Compound; Symmetry; System; Method; Result; observed
TiLu3H8; Pm-3m; -; PET-OMAD-S (machine-learned potential); "mean linear thermal expansivity at 300 K 7.811 ppm/°C; overall Grueneisen parameter (T = 300 K) 1.902; molar heat capacity at constant pressure and 300 K 131.3 J/(mol K); standard entropy at 298.15 K 156.7 J/(mol K)"; -
Ga8Rh3Yb3; Immm; -; PBEsol, quasi-harmonic to first order, at constant pressure, with the electrons' part, if any; isobaric heat capacity C_p at 300 K (PBEsol) 351 J/(mol K); -
RuYSi3; I4mm; -; PET-OMat, quasi-harmonic to first order, at constant pressure (on a structure that the potential relaxed and DFT didn't); constant-pressure heat capacity at 300 K from a machine-learning potential 113.5 J/(mol K); -
rock-salt BaS; Fm-3m; at 1 gigapascals; PBEsol; "⟨ε_∞⟩ 5.057; mean linear thermal expansivity at 300 K 11.33 ppm/°C; overall Grueneisen parameter (T = 300 K) 1.358; molar heat capacity at constant pressure and 300 K 48.62 J/(mol K); standard entropy at 298.15 K 77.66 J/(mol K); long-wavelength index of refraction (isotropic average) 2.249"; "BaS (Fm-3m) at ambient pressure: heat capacity = 49.38 J/(mol K) (295 K, low-temperature calorimetry), standard entropy = 18.7 cal/(mol K) (298.15 K, low-temperature calorimetry), refractive index = 2.155 (at 589 nm); BaS (cubic, Fm-3m) at ambient pressure: linear thermal expansion coefficient = 12 10⁻⁶/K (298 to 1273 K); BaS (rock-salt, Fm-3m) at ambient pressure: electronic permittivity = 4.5"
HoLiF4; P4/nbm; -; r2SCAN+rVV10, harmonic, at constant volume; C_V(298 K) from r2SCAN harmonic phonons 124.8 J/(mol K); -
Ni3B; Pnma; double counting: fixed, kelvin: 600; PBEsol+DMFT at 600 K with a fixed double counting, paramagnetic; "E_g (DMFT, paramagnetic) 0.0 eV; mass enhancement m*/m from DFT+DMFT 1.5; Sommerfeld constant per formula unit calculated within DMFT 8.4 mJ/(mol K²); largest long-time local moment (z component, paramagnetic DMFT) 0.1 μ_B; largest DMFT instantaneous local moment m_inst along the spin quantisation axis 1.04 μ_B"; Ni3B (Pnma): band gap = 0 eV (a metal, no gap), Sommerfeld coefficient = 11.2 mJ/(mol K²) (single crystal)
SrB6; Pm-3m; -; PBEsol; "min. optical phonon freq. at Γ (imag. as negative) 160.1 cm-1; mean linear thermal expansivity at 300 K 4.711 ppm/°C; overall Grueneisen parameter (T = 300 K) 1.004; molar heat capacity at constant pressure and 300 K 94.64 J/(mol K); standard entropy at 298.15 K 80.64 J/(mol K)"; linear thermal expansion coefficient = 6.7 10⁻⁶/K (CaB6 type)
ReFeTi2; P4/mmm; -; PBEsol; "mean linear thermal expansivity at 300 K 6.688 ppm/°C; overall Grueneisen parameter (T = 300 K) 1.601; molar heat capacity at constant pressure and 300 K 93.48 J/(mol K); standard entropy at 298.15 K 109.04 J/(mol K)"; -
SnKAs; P63mc; -; PET-OMAD-S (machine-learned potential); "min. optical phonon freq. at Γ (imag. as negative) 36.47 cm-1; mean linear thermal expansivity at 300 K 14.33 ppm/°C; CTE perpendicular to c at 300 K 5.335 ppm/°C; linear thermal expansion coefficient parallel to the c axis at 300 K 32.33 ppm/°C; overall Grueneisen parameter (T = 300 K) 0.866; molar heat capacity at constant pressure and 300 K 73.38 J/(mol K)"; -
rock-salt AgBr; Fm-3m; -; PBEsol; "mean linear thermal expansivity at 300 K 28.19 ppm/°C; overall Grueneisen parameter (T = 300 K) 2.490; molar heat capacity at constant pressure and 300 K 52.32 J/(mol K); standard entropy at 298.15 K 103.52 J/(mol K)"; linear thermal expansion coefficient = 35 10⁻⁶/K (cubic, 350 K), Grüneisen parameter = 2.28 (derived from expansion, compressibility and heat capacity), heat capacity = 52.4 J/(mol K) (298.15 K, evaluated compilation), standard entropy = 107.1 J/(mol K) (298.15 K)
wurtzite BeO; -; at 12 gigapascals; PBEsol; standard entropy at 298.15 K 13.134 J/(mol K); BeO (hexagonal, P63mc) at ambient pressure: standard entropy = 14 J/(mol K)
Ni2LaSi2; I4/mmm; -; PBEsol; "min. optical phonon freq. at Γ (imag. as negative) 96.97 cm-1; mean linear thermal expansivity at 300 K 10.15 ppm/°C; overall Grueneisen parameter (T = 300 K) 1.652; molar heat capacity at constant pressure and 300 K 117.95 J/(mol K); standard entropy at 298.15 K 150.55 J/(mol K)"; -
Lu2Rh3Ge; P63/mmc; -; PBEsol, harmonic; "ratio of upper to lower edge frequency of the lowest phonon band gap (PBEsol, 1 if no gap) 1; PBEsol zero-point energy 25.4 meV atom⁻¹; vibrational entropy at 298 K (PBEsol) 229.2 J/(mol K)"; -
InCu2Pr; Fm-3m; -; PBEsol, harmonic; "ratio of upper to lower edge frequency of the lowest phonon band gap (PBEsol, 1 if no gap) 1.15; PBEsol zero-point energy 20.1 meV atom⁻¹; vibrational entropy at 298 K (PBEsol) 173.2 J/(mol K)"; -
ZrRuTe; F-43m; element: Te; PBEsol, harmonic; "ratio of upper to lower edge frequency of the lowest phonon band gap (PBEsol, 1 if no gap) 1; PBEsol zero-point energy 31.7 meV atom⁻¹; vibrational entropy at 298 K (PBEsol) 95.7 J/(mol K); PBEsol harmonic phonon heat capacity C_V at 298 K 70.5 J/(mol K); average Te vibrational frequency (PBEsol) 150 cm-1; Te RMS thermal displacement per Cartesian direction at 298 K from PBEsol 0.063 Å"; -
ordered Mg0.5Zn0.5Te; R3m; -; PET-OMAD-S (machine-learned potential); "min. optical phonon freq. at Γ (imag. as negative) 37.84 cm-1; mean linear thermal expansivity at 300 K 6.886 ppm/°C; overall Grueneisen parameter (T = 300 K) 0.650; molar heat capacity at constant pressure and 300 K 47.68 J/(mol K); standard entropy at 298.15 K 80.02 J/(mol K)"; -